DFT results

NaScTi2O6 (sodium scandium titanium oxide) (space group R3) / the RPA on the volume (on PBEsol's orbitals) / volume by the RPA 10.98 Å³ per atom
YGa2 intermetallic (space group P6/mmm) / DFT (PBEsol) / volume 20 Å³ per atom [lab value: volume 21.10 Å³/atom (diffraction)]
Sr5PdCd4 intermetallic (space group P4/m) / DFT (PBEsol) / net moment 0.0 μB per atom
antifluorite lithium sulfide (space group Fm-3m) / PBE0@PBE / theoretical band gap 5.0 eV
W3P2Se6F6 (space group P321) / r2SCAN+rVV10 with independent particles and HSE06's gap / electronic permittivity by independent particles 6.80 / spread of the onset of absorption between polarisations 1.31 eV / limiting solar efficiency of a film 500 nm thick 21.1 % / absorption coefficient at 589 nm 7.72 per μm
TaWMo2 (space group P2/m) / optB88-vdW / volume 16 Å³ per atom
BaLaCu4O8 (barium lanthanum copper oxide) (space group Immm) / r2SCAN meta-GGA / volume 14 Å³ per atom
lithium manganese(III) oxide (space group Pmma) / r2SCAN+U / density 4.39 g/cm³ / energy above competing phases 63 meV/atom [lab value: LiMnO2 (orthorhombic, Pmmn): density 4.2 g/cm³]
K2AgBi intermetallic (space group Cmcm) / r2SCAN+rVV10 / density 4.72 g/cm³ / energy above competing phases -17 meV/atom / cohesive energy 2.29 eV/atom
InAl2PAs2 (space group I-4m2), +1.5% (001) biaxial strain / PBEsol+D3(BJ) / volume 23 Å³ per atom
Sn3Br2Cl4 (space group Amm2) / r2SCAN+rVV10 / density 4.36 g/cm³ / energy above competing phases 36 meV/atom / cohesive energy 3.10 eV/atom
BaMgS2 (space group Cmc21) / HSE06 hybrid DFT / theoretical least direct gap 3.44 eV
Zr4Rh7Ge6 (zirconium rhodium germanide) (space group Im-3m) / r2SCAN meta-GGA / density 9.32 g/cm³ / cohesive energy 5.86 eV/atom / states at Fermi level 0.31 per eV per atom
MnU2O6 (manganese uranium oxide) (space group C2/m) / r2SCAN+U / volume 13 Å³ per atom
beta-Sn (space group I41/amd), -1% biaxial strain in the (001) plane / PET-MAD-S 1.6 (machine-learned potential) / volume 27 Å³ per atom [lab value: unstrained Sn (I41/amd): volume 27.05 Å³/atom (diffraction)]
Ta2MoCN2 (space group Amm2) / r2SCAN meta-GGA / lowest optical phonon at the zone centre (negative if imaginary) 177.3 cm⁻¹ / electron-phonon coupling constant λ 0.194 / electrons' mean free path at 300 K 17.60 nm
TiNbC (titanium niobium carbide) (space group P3m1) / DFT-LDA / density of states within about 0.2 eV of the Fermi level 1.000 states/eV per atom / mean Fermi velocity 2.550 10⁵ m/s
ZrH3 (space group Pm-3n) / DFT (PBEsol) / density 5.63 g/cm³ / states at Fermi level 0.23 per eV per atom
MoRuCo2 intermetallic (space group P4/mmm) / r2SCAN meta-GGA / lowest optical phonon at the zone centre (negative if imaginary) 148.7 cm⁻¹
TiAuAl intermetallic (space group P63/mmc) / r2SCAN meta-GGA / largest atomic moment 0.81 μB / magnetisation 0.00 T / size of the spin polarisation at Fermi level 0.0 % / lead of parallel spins over the best other order -13 meV per magnetic atom
LiAg2H3S3 (space group Cm) / r2SCAN meta-GGA / volume 17 Å³ per atom
Ba3In2UO9 (space group P-3m1) / HSE06 hybrid DFT / band gap by HSE06 3.22 eV
bismuth arsenate (space group I41/amd) / r2SCAN meta-GGA / hole mass in the heaviest direction 5.53 mₑ / holes' distance to the next band at their edge 0.39 eV / electrons' least distance to the next band, among the states near their edge 0.00 eV / holes' least distance to the next band, among the states near their edge 0.00 eV / distance from the electrons' edge to the other spin's 0.00 eV / distance from the holes' edge to the other spin's 0.00 eV
RbAsCl4 (space group P-1) / r2SCAN+rVV10 / volume 30 Å³ per atom